DFT results

## InBiTeSe2 (P6_3mc, hexagonal), no spin
HSE06+D3 results
enthalpy of formation: -0.47 eV per atom

## PtPBr (P3m1, trigonal), neutral antisite bromine on the platinum sublattice (Br_Pt), 27-atom cell
r2SCAN+D3(BJ) results
remark: doubtful: the average over energy may be far from the value at the Fermi level itself, and can even change the other way
DOS within ~0.4 eV of EF: 0.136 states/eV per atom

## cubic gallium arsenide, +0.75% shear strain between [110] and [001]
HSEsol results
calculated min. direct gap: 1.159 eV
measured: unstrained GaAs (cubic, F-43m): band gap 1.4 eV (298 K)

## Al4GaAs5 (P2_1, monoclinic)
r2SCAN+rVV10 results
net magnetization: 0.00 μB per atom

## Al2PSb (P-4m2, tetragonal), at 4 GPa
GGA-PBEsol results
softest optical mode frequency at q = 0 (negative if unstable): 75.84 1/cm
average lattice thermal conductivity at room temperature: 27.37 W m⁻¹ K⁻¹
300 K lattice thermal conductivity (LTC) transverse to the c axis: 30.37 W m⁻¹ K⁻¹
κL,c(300 K): 21.35 W m⁻¹ K⁻¹
directionally averaged lattice thermal conductivity at room temperature without isotope scattering: 27.79 W m⁻¹ K⁻¹

## B4 zinc oxide, +1% biaxial strain in the (0001) plane
GGA-PBEsol results
incompressibility: 141 GPa
measured: unstrained ZnO (zincite, P63mc): bulk modulus 139.4 GPa (polycrystal, 298 K, adiabatic, 99% dense, ultrasonic interferometry)

## HfSnO4 (Cmmm), neutral Sn vacancy, 24-atom cell
GGA-PBEsol results
avg. 1NN radial relaxation around the defect (+ outward, − inward): 0.187 Å
largest displacement of a host atom: 0.497 Å

## SiBr2Cl4 (C2, monoclinic)
r2SCAN+rVV10 results
mass per unit volume: 2.43 g cm⁻³
E_coh: 2.89 eV per atom

## antifluorite lithium selenide
GGA-PBE results
reciprocal of the direction-averaged inverse hole effective mass: 0.582 m0

## PdRb3H3 (P4/mbm, tetragonal)
HSE results
enthalpy of formation: -0.26 eV per atom

## BAlP2 (P3m1, trigonal)
PET-OMAD-S (machine-learned potential) results
elastic stiffness coefficient c11: 156.0 GPa
elastic stiffness coefficient c12: 49.80 GPa
elastic stiffness coefficient c13: 73.81 GPa
elastic stiffness coefficient c33: 241.2 GPa
elastic stiffness coefficient c44: -32.96 GPa

## potassium hexachlorohafnate (I4/m, tetragonal)
HSE results
calculated minimum vertical gap between the valence and conduction bands: 5.54 eV

## B2 RuZr
GGA-PBEsol results
DOS within ~0.2 eV of EF: 0.307 states/eV per atom
Fermi-surface average of vF: 6.948 10⁵ m/s
polycrystalline shear modulus in the Voigt-Reuss-Hill approximation: 84.89 GPa
Young's modulus (Voigt–Reuss–Hill average): 223.0 GPa
elastic stiffness coefficient c11: 356.7 GPa
elastic stiffness coefficient c12: 120.1 GPa

## aluminium oxyhydroxide (R3m, rhombohedral)
r2SCAN+D4 results
volume: 7.8 A^3/atom
measured: AlO(OH) (Pnma): volume 7.38 Å³/atom (diffraction)

## Ac3SbTe3 (R3c)
HSE results
calculated minimum vertical gap between the valence and conduction bands: 1.28 eV

## L10 PtNi (P4/mmm, tetragonal), neutral platinum vacancy (V_Pt), 32-atom cell, Pt-rich
PET-OMat-S (machine-learned potential) results
formation enthalpy: 1.69 eV

## Al2LaSb2 (P-3m1, trigonal)
rSCAN results
DOS within ~0.2 eV of EF: 0.595 states/eV per atom

## CuSbF5 (P21)
GGA-PBEsol results
bandwidth of the frontier d states: 1.35 eV
maximum hopping amplitude t_max of the frontier d bands: 0.173 eV
number of dimensions spanned by the strong hopping paths: 2
energy spread of the frontier d-orbital levels: 0.00 eV

## Ga2ZnZr (P4/mmm, tetragonal)
r²SCAN results
line resistivity at 8 nm linewidth and 300 K (square cross-section, r2SCAN): 25.7 micro-ohm cm

## InCsTe2 (I4/mcm, tetragonal)
HSE results
calculated minimum vertical gap between the valence and conduction bands: 2.49 eV
mass per unit volume: 5.10 g cm⁻³

## Al2CuAg (P3m1, trigonal)
r²SCAN results
incompressibility: 108 GPa

## HfPtSi (F-43m)
GGA-PBEsol results
softest optical mode frequency at q = 0 (negative if unstable): 182.9 1/cm
average ε∞: 15.28
n∞ (orientational average): 3.909
extraordinary minus ordinary refractive index: 0.000

## AlTl2KF6 (Fm-3m, cubic)
r²SCAN results
remark: without LO-TO splitting
highest optical phonon frequency at Γ: 578 1/cm

## ThLaB2N2 (Amm2, orthorhombic)
anisotropic Eliashberg theory in PBEsol results
anisotropic Eliashberg Tc: 0.0 K

## Bi2Pd2Sr (P4/nmm, tetragonal)
r2SCAN+rVV10 results
volume: 25.2 A^3/atom

## α-nickel(II) sulfide (P6_3/mmc, hexagonal), at 10 GPa
GGA-PBEsol results
length of lattice vector a: 3.345 Å
lattice constant c: 4.978 Å
mass per unit volume: 6.249 g cm⁻³
average nearest-neighbor distance: 2.297 Å
distance from sulfur to the closest atom in its first coordination shell: 2.297 Å
largest S–ligand distance in the first coordination shell: 2.297 Å
measured: NiS (NiAs type, P63/mmc) at ambient pressure: density 5.5 g/cm³; NiS (β, hexagonal, P63/mmc) at ambient pressure: a = 9.62 Å

## cubic zinc telluride, -1% biaxial strain in the (001) plane
GGA-PBEsol results
remark: doubtful
ε⊥ (normal to the (001) plane): 1.154 %

## Sr2MgCoO6 (Fm-3m)
r²SCAN results
mass per unit volume: 5.16 g cm⁻³
E_coh: 4.88 eV per atom
DOS at EF: 0.49 per eV per atom

## zinc-blende silicon carbide
GW (G0W0 from LDA) results
calculated VBM–CBM gap: 2.27 eV
measured: band gap 2.42 eV (cubic)

## CaBaGe (P4/nmm, tetragonal)
r2SCAN+rVV10 results
enthalpy of formation: -0.73 eV per atom

## rock-salt HfC (Fm-3m), +3% shear strain between [001] and [110]
GGA-PBE results
softest optical mode frequency at q = 0 (negative if unstable): 413.1 1/cm

## ZnBeNi2 (P4/mmm, tetragonal)
GGA-PBEsol results
300 K nanowire resistivity for a square cross section 8 nm on a side: 10.7 micro-ohm cm